Simulation summary

At the r2SCAN+rVV10 level, a Hf(10$\bar{1}$1) (P6$_3$/mmc)/CuBSe$_2$(110) (I$\bar{4}$2d) junction (remark: this method failed a lab check: work of separation) shows a W$_{sep}$ of 3.09 J m⁻².
At the r2SCAN+rVV10 with HSE06 band edges level, monolayer GeS on Tl(0001) (remark: this method failed a lab check: a barrier's change between two contacts, against spectra) shows an n-type barrier height of 0.685 eV and a p-type barrier height of 1.71 eV.
According to HSE06 + spin-orbit coupling, electrons in the conduction band of Ag$_2$SiO$_3$ (silver metasilicate) in P2$_1$2$_1$2$_1$, orthorhombic has a S (600 K, doping 1e+18 cm⁻³) of -490 μV K⁻¹, a S (600 K, doping 1e+19 cm⁻³) of -294 μV K⁻¹ and a S (600 K, doping 1e+20 cm⁻³) of -121 μV K⁻¹.
According to HSE, pyrochlore neodymium zirconate (remark: 4f levels left out) has a calculated energy band gap of 5.12 eV.
At the r²SCAN level, Hg2Sb2O7 in Fd-3m (at 600 K) shows a wavenumber below which vibrational modes carry 50% of the heat current of 46 1/cm and a wavenumber below which vibrational modes carry 90% of the heat current of 296 1/cm.
According to r²SCAN, HfIrGa in Pnma has an absolute value of eQV_zz/h at the gallium nucleus of 22.2 MHz and a highest Ga NQR frequency of 12.4 MHz.
According to r2SCAN+rVV10, Ba2AgAs in R-3m has a m$_h$* (ab plane) of 2.2 m0 and an effective mass of holes in the c direction of 3.3 m0.
At the r2SCAN+rVV10 shifted to the HSE06 gap level, AcOI in P4/nmm shows a real part of the refractive index at 589 nm with the electric field perpendicular to c of 2.16 and a real part of the refractive index for E ∥ c at 589 nm of 2.10.
According to r2SCAN+rVV10, C$_{12}$H$_8$INO$_2$ in Fdd2, orthorhombic has a bulk modulus B$_0$ of 16 GPa.
At the r2SCAN+rVV10 level, sylvanite AuAgTe$_4$ shows a bulk modulus B$_0$ of 36 GPa. Experimentally, it has a bulk modulus of 41.1 GPa (low-pressure monoclinic P2/c, single crystal, 300 K, high-pressure XRD).
At the r2SCAN+rVV10 level, Ag$_2$RaGeS$_4$ in I$\bar{4}$2m, tetragonal shows a calculated direct band gap of 1.60 eV.
According to r²SCAN, full-Heusler FeCo$_2$Si (strained +3.6% in shear between [001] and [110]) has a magnetic moment of 1.50 μB per atom. Experimentally, unstrained FeCo2Si (L2_1 Heusler, Fm-3m) has a saturation moment per atom of 1.5 μB.